DFT results

Task: estimate the r²SCAN result for Zn4Au2Ti3 in C2/m, no. 12.
Answer: net magnetic moment 0.00 μB per atom

Q: What does LDA give for AuNi2Pt3 in P4/mmm, no. 123 (pressure: 7.5 GPa)?
A: The net magnetic moment is 0.20 μB per atom.

Q: What does r2SCAN+rVV10 give for Bi2B9S9 in P-3m1?
A: The net magnetic moment is 0.00 μB per atom.

Task: estimate the r2SCAN+rVV10 result for C12H9MnO3S in P21/m, no. 11.
Answer: net magnetic moment 0.00 μB per atom

Task: estimate the r2SCAN+rVV10 result for ZrSnS4 in Imma.
Answer: net magnetic moment 0.00 μB per atom

Q: What does r²SCAN give for Tb2OSeF2 in P63/m, no. 176 (remark: 4f moments left out)?
A: The net magnetic moment is 0.00 μB per atom.

Q: What does GGA-PBEsol give for Pd3Cu3V2 in Fmmm, no. 69?
A: The net magnetic moment is 0.65 μB per atom.

Task: estimate the r²SCAN result for CuIn2SeS3 in P1.
Answer: net magnetic moment 0.13 μB per atom

Task: estimate the r²SCAN result for Pd2Rh2Fe5 in C2/m, no. 12.
Answer: net magnetic moment 1.97 μB per atom

Task: estimate the r²SCAN result for Ca5SrBa5 in P-6m2, no. 187.
Answer: net magnetic moment 0.00 μB per atom

Task: estimate the GGA-PBEsol result for Mn2Pt3Ni3La4Si8 in C2, no. 5.
Answer: net magnetic moment 0.24 μB per atom

Q: What does GGA-PBEsol give for HMnOI in Pmc21, no. 26 (-1% equibiaxial strain in (010))?
A: The net magnetic moment is 0.00 μB per atom.

Q: What does r2SCAN+rVV10 give for PuKTeSe in R3m, no. 160?
A: The net magnetic moment is 1.25 μB per atom.

Q: What does r²SCAN give for CsOsP2O8 in P-3, no. 147?
A: The net magnetic moment is 0.00 μB per atom.

Task: estimate the r²SCAN result for Ru2V3 in P4/mmm, no. 123.
Answer: net magnetic moment 0.00 μB per atom

Task: estimate the HSE result for CrAsS2 in C2/m, no. 12.
Answer: net magnetic moment 0.00 μB per atom

Task: estimate the r2SCAN+rVV10 result for Gd2I5 in P21/m, no. 11.
Answer: net magnetic moment 2.14 μB per atom

Task: estimate the r²SCAN result for Co5TaSc4 in P4/mmm, no. 123.
Answer: net magnetic moment 0.00 μB per atom

Task: estimate the r²SCAN result for NbTa2B2 in P4/mbm, no. 127.
Answer: net magnetic moment 0.00 μB per atom

Q: What does r²SCAN give for Ti6CoN in P-1?
A: The net magnetic moment is 0.00 μB per atom.

Task: estimate the r²SCAN result for Ti2Sc2O7 in C2/m, no. 12.
Answer: net magnetic moment 0.00 μB per atom

Q: What does vdW-DF3-opt2 give for lacunar spinel V4GaSe8 in F-43m, no. 216?
A: The net magnetic moment is 0.38 μB per atom.
Experiment gives V4GaSe8 (rhombohedral distorted lacunar spinel, R3m) a saturation moment per atom of 0.06538 μB (1.8 K, SQUID magnetometry).

Task: estimate the HSE result for AlPdGd in Pnma, no. 62.
Answer: net magnetic moment 2.42 μB per atom

Task: estimate the r²SCAN result for TiCuAu in I4mm.
Answer: net magnetic moment 0.00 μB per atom

Task: estimate the MVS result for the (0001) surface of VPd3 in P63/mmc (4.4 Å film).
Answer: net magnetic moment 0.53 μB per atom

Task: estimate the r2SCAN+rVV10 result for TeSe2 in Ama2, no. 40.
Answer: net magnetic moment 0.00 μB per atom

Q: What does r²SCAN give for Na5C2N7 in I4/mmm, no. 139?
A: The net magnetic moment is 0.00 μB per atom.

Q: What does PBEsol+SOC give for Heusler InPd2Gd?
A: The net magnetic moment is 1.78 μB per atom.

Task: estimate the r2SCANh result for Mn2NiCdO6 in R3, no. 146.
Answer: net magnetic moment 0.00 μB per atom

Task: estimate the r2SCAN+U result for NpFe2Li2O6 in C2/m, no. 12.
Answer: net magnetic moment 0.00 μB per atom

Q: What does r2SCAN+U give for Cu2Pb3O4 in P4/mnc, no. 128?
A: The net magnetic moment is 0.00 μB per atom.

Task: estimate the r2SCAN+U result for ThMnRa2O6 in Fm-3m, no. 225.
Answer: net magnetic moment 0.00 μB per atom